Experimental results

## UN (Fm-3m, Z = 4, diffraction)
Measured results
unit-cell volume: 116.9 Å³

## Fe3GeTe2 (hexagonal layered, P63/mmc, 12 atoms per cell, diffraction)
Measured results
unit-cell volume: 226.2 Å³

## ScCu2In (MnCu2Al type, Fm-3m, 16 atoms per cell)
Measured results
unit-cell volume: 257.5 Å³

## Tl3FeCl5 (I4/mcm, 36 atoms per cell, diffraction)
Measured results
unit-cell volume: 1040 Å³

## C9H10BrIO (P-1, 44 atoms per cell, 203 K, diffraction)
Measured results
unit-cell volume: 528 Å³

## Gd2Hf2O7 (ordered cubic pyrochlore, Fd-3m, Z = 8, powder XRD)
Measured results
unit-cell volume: 1158 Å³

## MnTe (wurtzite, P63mc, Z = 2, 298 K)
Measured results
unit-cell volume: 127.2 Å³

## SrRuO3 (orthorhombic GdFeO3-type perovskite, Pnma, Z = 4, 300 K, Pbnm setting)
Measured results
unit-cell volume: 241.8 Å³

## RbAg2Fe(VO4)2 (P-3, 14 atoms per cell, 293 K, powder X-ray diffraction)
Measured results
unit-cell volume: 192.2 Å³

## NdPt4Ge12 (filled skutterudite, Im-3, Z = 2)
Measured results
unit-cell volume: 636.5 Å³

## CeAl5Ni2 (Immm, 16 atoms per cell, diffraction)
Measured results
unit-cell volume: 267.3 Å³

## CaFe4As3 (Pnma, 32 atoms per cell, 293 K, diffraction)
Measured results
unit-cell volume: 516.9 Å³

## BiRhC8O8F12 (Pna21, Z = 4, 173 K, diffraction)
Measured results
unit-cell volume: 1579 Å³

## CaSO4 (P6222, 18 atoms per cell, diffraction)
Measured results
unit-cell volume: 265.1 Å³

## C6H5O4N3 (P-1, Z = 4, 85 K, diffraction)
Measured results
unit-cell volume: 724.7 Å³

## ZnO (P63mc, Z = 2)
Measured results
unit-cell volume: 47.57 Å³

## Sm2Si5Ru3 (P4/mnc, 40 atoms per cell, diffraction)
Measured results
unit-cell volume: 657.8 Å³

## SmH2 (Fm-3m, 12 atoms per cell, diffraction)
Measured results
unit-cell volume: 155.4 Å³

## Ir2Y (C15, Fd-3m, Z = 8)
Measured results
unit-cell volume: 424.9 Å³

## UO (rock salt, Fm-3m, 8 atoms per cell, sample also contained U)
Measured results
unit-cell volume: 119.8 Å³

## NaSi2N3 (Cmc21, 24 atoms per cell, 293 K, powder X-ray diffraction)
Measured results
unit-cell volume: 254.1 Å³

## B13N2 (R-3m, hexagonal axes, 45 atoms per cell, 297 K, diffraction)
Measured results
unit-cell volume: 315 Å³

## Rb2Zn5As4 (Cmcm, 44 atoms per cell, 173 K, diffraction)
Measured results
unit-cell volume: 973.2 Å³

## Fe (Im-3m, 2 atoms per cell, diffraction)
Measured results
unit-cell volume: 23.56 Å³